Formula  Space group  Theory  Result  lab value
Li₂Sb  No. 190  r²SCAN  volume per atom 19.9 A^3/atom  volume 19.83 Å³/atom (diffraction)
HfZr₂Sb₃  No. 63  r²SCAN  calculated density 8.56 g/cc; formation energy ΔEcp relative to the most competing phases -8 meV atom⁻¹; cohesive energy 4.99 eV/atom; total density of states (TDOS) at EF 0.63 per eV per atom  -